First-principles data

With r2SCAN+rVV10 with HSE06 band edges, we obtain for trigonal SrMg$_{2}$Sb$_{2}$ (0001) on a cubic SiC$_{2}$N$_{4}$ (111) substrate a barrier height for holes going from SrMg$_{2}$Sb$_{2}$ to SiC$_{2}$N$_{4}$ of 3.12 eV and a barrier height for electrons going from SiC$_{2}$N$_{4}$ to SrMg$_{2}$Sb$_{2}$ of -1.15 eV.
With r2SCAN + SOC, we obtain for electron transport in tetragonal In$_{3}$AlSb$_{4}$ (I$\bar{4}$2m) (remark: The undoped crystal's own electrons and holes change the coefficient by 10 μV/K or more up to 10¹⁸ per cm³ at 900 K, and the second set's often at heavier doping and lower temperature too. Those values hang on the gap, and on giving electrons and holes the same relaxation time. r2SCAN usually makes a gap too narrow. HSE06 gives these bands a gap of 0.64 eV) a thermoelectric power (TEP) at 900 K with doping of 1e+18 per cubic centimetre of -259 μV/K, a thermoelectric power (TEP) at 900 K with doping of 1e+19 per cubic centimetre of -228 μV/K and a thermoelectric power (TEP) at 900 K with doping of 1e+20 per cubic centimetre of -169 μV/K.
Calculations on orthorhombic Th$_{2}$O(PO$_{4}$)$_{2}$ (Cmce) with DFT (r2SCAN) yield an avg. Bader vol. (Th) of 18.3 Å3, an avg. Bader vol. (P) of 2.8 Å3 and an avg. Bader vol. (O) of 17.7 Å3.
Calculations on Rb2UPuSe6 (Fm-3m) with r2SCAN+rVV10 yield a magnetisation μ$_{0M}$ of 0.15 T and an electron spin polarisation at ε$_{F}$ of 97 %.
Calculations on a disordered solid solution of CuB(S0.75Se0.25)2 (I-42d) with hybrid DFT (HSE06) yield a computed band gap of 2.54 eV.
Calculations on tetragonal Y$_{2}$Mn$_{3}$FeSi$_{4}$ (P$\bar{4}$m2) with EV93 yield a density of electronic states g(E) within roughly 0.2 eV on either side of the Fermi level of 0.513 states/eV per atom, a spin polarization around the Fermi energy of -20.76 % and a highest spin moment of any atom of 2.153 μB.
Calculations on a neutral Ga vacancy in Sr3Ga3SbSi2O14 (P321) (Ga-rich) with DFT (r2SCAN) yield an unrelaxed E$_{form}$ of 11.05 eV and a net magnetic moment change Δμ of 1 μB.
Calculations on monoclinic Ca$_{4}$IrSn (C2/c) with DFT (r2SCAN) yield a σ$_{abs}$/V for a small spherical nanoparticle in water at λ = 400–700 nm of 22 μm²/μm³ and a σ$_{abs}$/V for a small spherical nanoparticle in water at λ = 700–1350 nm of 6.8 μm²/μm³.
Calculations on orthorhombic YFe$_{2}$Ga (Pmma) with PBEsol+DMFT at 600 K with a fixed double counting yield a magnetic-ion contribution to the states at the poorer edge of the DMFT gap (0 if there is no gap or a wide band sets it) of 0.00 %.
With HSE06 + SOC, we obtain for holes in Ga2TiO5 (P21) a highest power factor normalised by the relaxation time at room temperature of 5.6 ×10¹⁰ W/(m K² s) and a highest power factor normalised by the relaxation time at 600 K of 12 ×10¹⁰ W/(m K² s).
Calculations on colquiriite-type LiCaCrF$_{6}$ with r2SCAN+U yield a mean onsite force constant of the lithium atoms of 57 N/m, a mean onsite force constant of the calcium atoms of 141 N/m, a mean onsite force constant of the chromium atoms of 481 N/m and a mean onsite force constant of the fluorine atoms of 125 N/m.
Calculations on B31 NiSi (ε_[001] = -3%, uniaxial) with DFT (PBEsol) yield a V/N of 11.7 Å³ per atom. Experiment gives unstrained NiSi (Pnma) a volume of 12.10 Å³/atom (diffraction).
With DFT (r2SCAN), we obtain for cubic HfZrCuZn (F$\bar{4}$3m) a distance between the nearest hafnium and copper atoms of 2.84 Å, a distance between the nearest hafnium and zinc atoms of 2.84 Å and a distance between the nearest zirconium and copper atoms of 2.84 Å.
Calculations on trigonal Ag$_{4}$Au$_{2}$InSn (P3m1) (1/1 SL) with PET-OMAD-S (machine-learned potential) yield a V/N of 18.5 Å³ per atom.
With DFT (r2SCAN), we obtain for WC-type RuB (for T = 600 K) (remark: metallic, and in good metals electrons carry most of the heat; by r2SCAN, their part is 110 W/(m K) at 300 K; the lattice part leaves out scattering by electrons, so may be too high) an a-axis phonon thermal conductivity κ$_{ph}$ of 34 W/mK, a lattice thermal conductivity along [010] of 34 W/mK and a lattice part of the thermal conductivity along c of 51 W/mK.
Calculations on a vertical LaOI/WTeS heterostructure of monolayers with r2SCAN+rVV10 with HSE06 band edges (remark: this method failed a lab check: barrier for holes) yield a barrier height for holes going from WTeS to LaOI of 0.968 eV.
With hybrid DFT (HSE06), we obtain for rhombohedral Rb$_{3}$Dy$_{3}$TeS$_{8}$ (R$\bar{3}$m) (remark: 4f levels left out) a computed band gap of 2.48 eV.
Calculations on tetragonal La$_{2}$ZnTi$_{2}$O$_{8}$ (P$\bar{4}$m2) with DFT (r2SCAN) yield a bulk modulus K of 151 GPa.
With r2SCAN+rVV10, we obtain for monoclinic C$_{15}$H$_{16}$N$_{2}$OS (P2$_{1}$) a number of electrons in occupied 2p states per N atom of 3.5, a centre of gravity of the occupied N 2p states with respect to the top of the valence band of -4.09 eV, a number of electrons in occupied 3p states per S atom of 4.0 and a centre of gravity of the occupied S 3p states with respect to the top of the valence band of -2.59 eV.
With r2SCAN+U, we obtain for monoclinic Na$_{2}$BaFeV$_{2}$O$_{8}$ (C2/m) a Fe local moment of 3.46 μB and a V local moment of 0.04 μB.
With DFT (r2SCAN), we obtain for rhombohedral PtBi$_{2}$S (R$\bar{3}$m) a wavelength at the reflectance minimum of 740 nm and a reflectance R(λ$_{dip}$) of 57 %.
With r2SCAN+rVV10, we obtain for CuTiPS5 (P-1) an energy above the hull (EAH) of 0.0 meV/atom, an E$_{coh}$ per atom of 4.28 eV/atom and a ρ of 3.02 g cm⁻³.
Calculations on tetragonal Cd$_{2}$Zn$_{3}$Te$_{5}$ (I$\bar{4}$m2) with hybrid DFT (HSE06) yield a computed E$_{g}$^dir of 1.853 eV. Experimentally, Cd0.4Zn0.6Te (alloy, zincblende, F-43m) has an optical gap of 1.7 eV (film, direct, thermally evaporated, annealed at 400 C in Ar, UV-VIS-NIR spectroscopy).
Calculations on tetragonal TiGeSb (P4/nmm) with DFT (r2SCAN) yield a T$_{c}$ (μ* = 0.10) of 0.32 K and a T$_{c}$ (μ* = 0.16) of 0.00 K.
Calculations on triclinic PdInCl$_{6}$ (P$\bar{1}$) with PET-OMAD-S (machine-learned potential) yield a bulk modulus K of 28 GPa.
With hybrid DFT (HSE06), we obtain for tetragonal BaCoNiAs$_{2}$ (I$\bar{4}$m2) (at the lattice parameters of BaCoNiP$_{2}$) a magnetic moment per atom of 0.41 μB/atom.
Calculations on monoclinic Ni(IO$_{3}$)$_{2}$ (P2$_{1}$) with hybrid DFT (HSE06) yield a computed band gap of 4.36 eV.
With r2SCAN+D3(BJ), we obtain for monoclinic CdSbO$_{2}$F (P2$_{1}$/m) (under biaxial strain of +0.5% in the (100) plane) a ΔE vs. the undeformed cell of 0.332 meV/atom and an average in-plane stress (tensile positive) of 0.701 GPa.
With r2SCAN+U+rVV10, we obtain for orthorhombic Co(H$_{2}$PO$_{2}$)Cl·H$_{2}$O (Pbca) an AFM–PM transition temperature T$_{N}$ of 4.9 K, a mean-field transition temperature T$_{MF}$ of 15 K, a Weiss temperature θ$_{W}$ of -8.4 K, a magnon bandwidth of 3.1 meV and a max. magnon speed of 0.90 km/s.
With r2SCAN+rVV10, we obtain for monoclinic C$_{17}$H$_{19}$NO$_{2}$ (Cc) an energy above the hull (EAH) of 175 meV/atom, an E$_{coh}$ per atom of 4.90 eV/atom and a ρ of 1.30 g cm⁻³.
Calculations on tetragonal CaNi$_{4}$Au$_{8}$ (I4/mmm) with DFT (r2SCAN) yield a single-crystal elastic constant C11 of 205 GPa, a single-crystal elastic constant C12 of 72.6 GPa, a single-crystal elastic constant C13 of 82.6 GPa, a single-crystal elastic constant C33 of 170 GPa, a single-crystal elastic constant C44 of 32.8 GPa and a single-crystal elastic constant C66 of 32.7 GPa.
With DFT (r2SCAN), we obtain for rhombohedral ZrTiIr$_{6}$ (R$\bar{3}$m) (2/2 SL) a computed band gap of 0.00 eV.